DFT results

Calculations on ScRh4Sn6 intermetallic in I-42m with r²SCAN yield a real part ε1 of the complex permittivity for 633 nm light of 14 and an Im(ε) at 633 nm of 18.
With r²SCAN, we obtain for the cesium rubidium lead fluoride Cs2RbPbF6 in R-3m a formation energy relative to the convex hull of 40 meV atom⁻¹, a cohesion energy of 3.71 eV atom⁻¹, a density of 4.57 g/cm3 and a DFT+SOC formation energy of -2.660 eV atom⁻¹.
With r²SCAN, we obtain for the (10-1) surface plane of lanthanum scandium thorium oxide La7Sc8ThO24 in Pm a surface energy per unit area of 1.15 J/m².
Calculations on NbAs in I41md with GGA-PBEsol yield a V/N of 17.1 Å³ per atom. In the lab, it shows a volume of 17.39 Å³/atom (diffraction).
Calculations on Rb2PbTeS in P21/m with r²SCAN+SOC yield a VB spin splitting of 0.00 meV, a valence-band spin-splitting coefficient α of 0.00 eV Å, a magnitude of the conduction-band spin splitting of 0.00 meV and a linear spin-splitting coefficient of the conduction band of 0.00 eV Å.
With r²SCAN with HSE06 band edges, we obtain for a carbon dopant on an arsenic site in Be2Si2As3P in C2 (4c position, (x, y, z) = (0.25, 0.26, 0.77), growth chemical potentials minimizing the defect's E_form) an energy of formation for net charge 0 with the electron chemical potential at the VBM of 2.34 eV and an energy of formation for net charge -1 with the electron chemical potential at the VBM of 2.39 eV.
Calculations on the yttrium molybdenum iron silicide Y4MoFe7Si8 in C2 (double counting: fixed, bands: pbesol, kelvin: 600) with PBEsol+DMFT at 600 K with a fixed double counting yield a DMFT magnetic-ion character of the band-edge states (lesser of the two edge values, 0 if there is no gap or a broad band defines it) of 0.00 %.
Calculations on ScV6Sn4 intermetallic in R-3m with r²SCAN yield a resistivity × MFP, worst axis of 45.2 ×10⁻¹⁶ Ω m².
With r²SCAN, we obtain for TiNiCu intermetallic in I4mm a calculated Eg of 0.00 eV.
With r²SCAN with HSE06 band edges, we obtain for N on S's site in Cu2CdSiSe3S in Cm (in the growth that favours it most) a formation energy with the Fermi level at midgap of 2.59 eV.
Calculations on KAu4Ga6 intermetallic in I4/mmm with r²SCAN yield a G-modulus of 13 GPa and an elastic modulus (E) of 37 GPa.
With LDA, we obtain for Rh7Ga intermetallic in Fm-3m a density of states within about 0.2 eV of the Fermi energy of 1.066 states/eV per atom.
With r²SCAN, we obtain for Mg5In in Cmmm a stiffness coefficient c11 of 70.3 GPa, a stiffness coefficient c12 of 34.5 GPa, a stiffness coefficient c13 of 24.7 GPa, a stiffness coefficient c22 of 63.2 GPa, a stiffness coefficient c23 of 29.6 GPa and a stiffness coefficient c33 of 73.4 GPa.
With rev-vdW-DF2, we obtain for Bi2SeS2 in R-3m an interlayer slip barrier per unit area of 2.96 meV/Å² and a barrier height for layer gliding (at the higher-barrier gap where there are two) of 2.96 meV/Å².
Calculations on the calcium titanium niobium oxide Ca2TiNbO6 in P21/c with r²SCAN yield a V/N of 11.7 Å³ per atom.
With MACE-MPA-0 (machine-learned potential), we obtain for the tin silicide SnSi7 in R3 (biaxially strained by +4.5% in the (0001) plane, cell otherwise fixed) an E(ε) − E(0) of 34.36 meV atom⁻¹ and a mean biaxial stress (tension positive) of 5.713 GPa.
Calculations on the strontium calcium gallium silicide SrCaGa2Si2 in P63/mmc with r²SCAN yield a real part ε1 of the complex permittivity for 633 nm light of 12 and an Im(ε) at 633 nm of 5.4.
Calculations on Na3CuO2 in Ibam with r²SCAN yield an electron mass parallel to the a-axis of 0.71 m_0, an electron effective mass along b of 0.83 m_0 and a c-axis electron effective mass of 0.84 m_0.
Calculations on YGe2NbO8 in I-4m2 with HSE06 yield a calculated Eg of 4.54 eV.
With r²SCAN, we obtain for Be2ZnH6 in Ibam an electron DOS effective mass of 0.67 m_0, a conduction-band effective DOS at 300 K of 1.4e+19 cm^-3, a gap to the next-higher conduction band of 0.61 eV, a mh* of 1.5 m_0, a density of states effective mass of holes of 2.9 m_0 and a NV (300 K) of 1.3e+20 cm^-3.
With r²SCAN, we obtain for the lead gallium fluoride Pb5Ga3F19 in I4cm an average Bader charge of Pb of 1.65 e, an average Bader charge of Ga of 2.19 e and an average Bader charge of F of -0.78 e.
With r²SCAN, we obtain for CaZr2Pd9 intermetallic in P4/mmm a calculated Eg of 0.00 eV.
With r²SCAN, we obtain for YbCdPb intermetallic in P-62m a volume-specific absorption cross-section σ_abs/V of a small sphere in H₂O (400–700 nm) of 11 μm²/μm³ and a volume-specific absorption cross-section σ_abs/V of a small sphere in H₂O (700–1350 nm) of 2.9 μm²/μm³.
With r²SCAN+U+rVV10, we obtain for the sodium thallium molybdenum bromide NaTlMoBr6 in P-31c a calculated minimum direct band gap of 0.69 eV and a bandgap calculated with spin–orbit coupling (SOC) of 0.66 eV.
Calculations on Ni6Si2B in P-62m with GGA-PBEsol yield a line resistivity at 8 nm linewidth and 300 K (square cross-section) of 22.9 μΩ·cm.
Calculations on ScRu2Sn intermetallic in P4/mmm with r²SCAN yield a heat of formation of -0.45 eV atom⁻¹.
Calculations on L10 AuCu (uniaxial strain ε = -1% along [110]) with HSE06 yield a calculated Eg of 0.00 eV.
Calculations on MgCd3SeS3 in Amm2 with MN15 yield a calculated Eg of 3.41 eV.
Calculations on cubic ZnS (110)/tetragonal CuGaSe2 (110) with r²SCAN+rVV10 yield an ideal work of separation of 1.17 J/m², a minimum atom–atom separation across the interface of 2.25 Å and an interface dipole of -0.09 eV.
With r²SCAN, we obtain for the barium lanthanum bismuth oxide Ba2LaBiO6 in C2/m an electron Fröhlich coupling constant of 2.15, a polaron binding energy for electrons of 111 meV, a m*_pol (electron) of 0.73 m_0 and a mean LO phonon frequency ωLO of 50 meV.
With r²SCAN+rVV10, we obtain for C10H8F6N8O in Cc an electron effective mass of 11.00 m_0.
With r²SCAN, we obtain for the barium magnesium aluminum nitride BaMg2Al2N4 in Cm a square of the largest thickness-shear coupling factor k of 0.3 %, a highest transverse thin-film piezoelectric coefficient e31,f of 0.18 C/m2 and a maximum thin-film energy harvesting figure of merit of 0.25 GPa.